We ran r2SCAN+rVV10 on C10H10CdCl4N2 (#15) and found that its shear modulus μ is 8.6 GPa, its modulus of elasticity is 23.4 GPa, its Poisson's ratio ν is 0.35, its mass density is 2.21 g/cm3, its K is 23.6 GPa and its universal anisotropy index A^U is 4.8.
When beta-VO5P is calculated with r2SCAN shifted to the HSE06 gap, the refractive index along the a axis at 589 nm is 2.12, the refractive index along the b axis at 589 nm is 2.13 and the refractive index nc at 589 nm is 2.13.
When AuCu4Mn (#216) is calculated with r2SCAN, the average Mn Bader charge is 0.94 e, the average Cu Bader charge is -0.07 e and the average Au Bader charge is -0.64 e.
As measured, ZnIn2S4 (hexagonal, P63mc) has an optical gap of 2.44 eV (powder, hydrothermal flower-like particles about 1 um across, approximate value, UV-vis diffuse reflectance). We ran HSE12 on ZnIn2S4 (R3m) and found that its computed Eg (direct) is 1.398 eV.
We ran r2SCAN+U on Fe2O3H3Cl (#12) and found that its electric field gradient Vzz at Cl is 1.68 ×10²¹ V/m², its EFG asymmetry (Cl) is 0.05, its magnitude of e²qQ/h at the Cl site is 3.32 MHz and its max. NQR freq. (Cl) is 1.66 MHz.
When Zn2Pd3Mg3 (#71) is calculated with r2SCAN, the electric field gradient Vzz at Zn is -2.40 ×10²¹ V/m², the EFG asymmetry (Zn) is 0.16, the magnitude of e²qQ/h at the Zn site is 7.09 MHz and the max. NQR freq. (Zn) is 2.12 MHz.
When Al4Hf5NaC8 (#166) is calculated with r2SCAN, the B0 is 162 GPa.
We ran SOGGA on MoTiAs2 (#26) (under uniaxial strain of +1% in the [001] direction) and found that its electronic density of states near the Fermi level (within about 0.2 eV) is 0.429 states/eV per atom, its E(ε) − E(0) is 0.876 meV/atom and its uniaxial stress (tension positive) is 1.812 GPa.
When Ca2In2S5 (P-3m1) (at 600 K) is calculated with r2SCAN+rVV10, the median heat-carrier MFP is 17 nm, the median group speed of heat-conducting phonon modes is 2.2 km s⁻¹ and the median τph (heat carriers) is 7.7 ps.
We ran r2SCAN on a pair made of magnesium at the aluminum position and chlorine at the oxygen position (Mg_{Al}–Cl_{O}) in alpha-Al2O3 and found that its lowest total energy found for defects 3.22 Å apart minus that of the nearest pair in the 0 charge state is 0.29 eV, its lowest total energy found for defects 3.43 Å apart minus that of the nearest pair in the 0 charge state is 0.25 eV, its lowest total energy found for defects 3.56 Å apart minus that of the nearest pair in the 0 charge state is 0.32 eV, its lowest total energy found for defects 3.86 Å apart minus that of the nearest pair in the 0 charge state is 0.31 eV, its lowest total energy found for defects 4.16 Å apart minus that of the nearest pair in the 0 charge state is 0.38 eV and its lowest total energy found for defects 4.33 Å apart minus that of the nearest pair in the 0 charge state is 0.47 eV.
When Ir7RhNi2 (P3m1) is calculated with LDA, the electronic density of states near the Fermi level (within about 0.2 eV) is 1.382 states/eV per atom.
We ran strained cells' levels (r2SCAN, without spin-orbit coupling) on Au2SbAsTe2 (#9) (temperature: 600, bands: hse06, carriers: electrons, doping: 19) and found that its deformation potential Ξ of the conduction band is 2.1 eV.
We ran r2SCAN on AlZnPSe (#160) and found that its Kurtz–Perry effective second-harmonic generation coefficient dKP is 16.2 pm/V, its largest nonlinear optical coefficient d with fundamental and second harmonic polarised in the same direction is 22.3 pm/V and its Miller's rule coefficient Δ is 0.081 pm/V.
We ran r2SCAN+U+rVV10 on CrBiBr6 (#5) and found that its mh* (∥ layers) is 3.0 m_0, its density of states effective mass of holes is 3.2 m_0, its valence band effective density of states Nv at 300 K is 1.5e+20 per cm³, its energy offset ΔE to the next same-spin valence band is 0.40 eV and its depth of the opposite-spin valence-band top below the VBM is 0.18 eV.
When chlorine at the oxygen position (Cl_{O}) in WCa3O6 (#14) (4e site at (0.26, 0.73, 0.43), most favorable growth conditions for the defect) is calculated with r2SCAN with HSE06 band edges (remark: further charges may be stable), the E_form at the VBM (q = +1) is -1.89 eV.
Measurements on PtIr2N10H30Cl10 (C2/m) find a volume of 11.07 Å³/atom (294 K, diffraction). When PtIr2N10H30Cl10 (#12) is calculated with r2SCAN+rVV10, the volume per atom is 11 A^3/atom.